Computed values

Compound; Symmetry; Case; Theory; Remark; Result; observed
trigonal LaYO3; P3m1; -; PET-OMat-S (machine-learned potential); -; "directionally averaged lattice thermal conductivity κL at room temperature 3.380 W/(m·K); κ_lat ⊥ c at room temperature 3.307 W/(m·K); phonon thermal conductivity along the c-axis at room temperature 3.527 W/(m·K); κl,avg (300 K, no isotope scattering) 3.381 W/(m·K)"; -
zinc-blende CdTe; F-43m; -; DFT-PBEsol; -; "directionally averaged lattice thermal conductivity κL at room temperature 6.438 W/(m·K); κl,avg (300 K, no isotope scattering) 6.593 W/(m·K)"; thermal conductivity = 6.28 W/(m K)
zinc-blende ZnS; F-43m; -2% biaxial strain in the (111) plane; DFT (r2SCAN); -; "directionally averaged lattice thermal conductivity κL at room temperature 37.75 W/(m·K); κ_lat ⊥ c at room temperature 36.76 W/(m·K); phonon thermal conductivity along the c-axis at room temperature 39.74 W/(m·K); κl,avg (300 K, no isotope scattering) 43.74 W/(m·K)"; "unstrained ZnS (F-43m): thermal conductivity = 27 W/(m K) (m-ZnS grade); unstrained ZnS (cubic, F-43m): thermal conductivity = 0.27 W/(cm K) (300 K)"
cubic MgS2; Pa-3; (001) in-plane biaxial strain of -2%; PET-OMAD-S (machine-learned potential); -; "directionally averaged lattice thermal conductivity κL at room temperature 9.625 W/(m·K); κl,avg (300 K, no isotope scattering) 9.794 W/(m·K)"; -
KRhS2; P-3m1; -; DFT (r2SCAN); doubtful: two programs disagree under PBEsol; "directionally averaged lattice thermal conductivity κL at room temperature 13.78 W/(m·K); κl,avg (300 K, no isotope scattering) 14.01 W/(m·K)"; -
InAl4N5; R-3m; -0.8% biaxial strain in the (0001) plane; PET-OMat-S+D3(BJ) (machine-learned potential); -; "directionally averaged lattice thermal conductivity κL at room temperature 18.97 W/(m·K); κ_lat ⊥ c at room temperature 22.01 W/(m·K); phonon thermal conductivity along the c-axis at room temperature 12.88 W/(m·K); κl,avg (300 K, no isotope scattering) 18.98 W/(m·K)"; -
tetragonal ordered Cd0.5Hg0.5Te; P-4m2; superlattice with a 4 + 4 repeat; DFT (r2SCAN); -; "directionally averaged lattice thermal conductivity κL at room temperature 1.109 W/(m·K); κ_lat ⊥ c at room temperature 1.135 W/(m·K); κl,avg (300 K, no isotope scattering) 1.113 W/(m·K)"; -
orthorhombic ordered Mg0.75Zn0.25O; Pmm2; under 12 GPa; PET-OMat-S (machine-learned potential); -; "directionally averaged lattice thermal conductivity κL at room temperature 35.05 W/(m·K); κl,avg (300 K, no isotope scattering) 36.74 W/(m·K)"; -
tetragonal Cu2ZnSnS4; P-42c; -; PET-OMat-S (machine-learned potential); -; "directionally averaged lattice thermal conductivity κL at room temperature 7.159 W/(m·K); κ_lat ⊥ c at room temperature 6.955 W/(m·K); phonon thermal conductivity along the c-axis at room temperature 7.565 W/(m·K); κl,avg (300 K, no isotope scattering) 7.235 W/(m·K)"; Cu2ZnSnS4 (I-4): thermal conductivity = 4.72 W/(m K) (300 K), thermal conductivity = 5.1 W/(m K) (single crystal, 295 K, 3-omega method)
K2Mg2AsP; P4mm; 1 + 1 superlattice; PET-OMAD-S (machine-learned potential); -; "directionally averaged lattice thermal conductivity κL at room temperature 2.778 W/(m·K); κ_lat ⊥ c at room temperature 3.534 W/(m·K); phonon thermal conductivity along the c-axis at room temperature 1.264 W/(m·K); κl,avg (300 K, no isotope scattering) 2.812 W/(m·K)"; -
zinc-blende Si0.5Ge0.5; -; -; PET-OMAD-S (machine-learned potential); -; "directionally averaged lattice thermal conductivity κL at room temperature 112.3 W/(m·K); κl,avg (300 K, no isotope scattering) 155.0 W/(m·K)"; -
4H-SnS2; P63mc; -; rev-vdW-DF2; -; "directionally averaged lattice thermal conductivity κL at room temperature 8.980 W/(m·K); κ_lat ⊥ c at room temperature 12.49 W/(m·K); phonon thermal conductivity along the c-axis at room temperature 1.966 W/(m·K); κl,avg (300 K, no isotope scattering) 9.157 W/(m·K)"; SnS2 (P-3m1): thermal conductivity = 3.45 W/(m K) (nanostructure, 16 nm, in the basal plane, 295 K, microfabricated thermoelectric measurement platform)
tetragonal HfZrSi2O8; I-4; (001) in-plane biaxial strain of -1.2%; PET-OMat-S (machine-learned potential); -; "directionally averaged lattice thermal conductivity κL at room temperature 11.82 W/(m·K); κ_lat ⊥ c at room temperature 14.35 W/(m·K); phonon thermal conductivity along the c-axis at room temperature 6.744 W/(m·K); κl,avg (300 K, no isotope scattering) 11.94 W/(m·K)"; -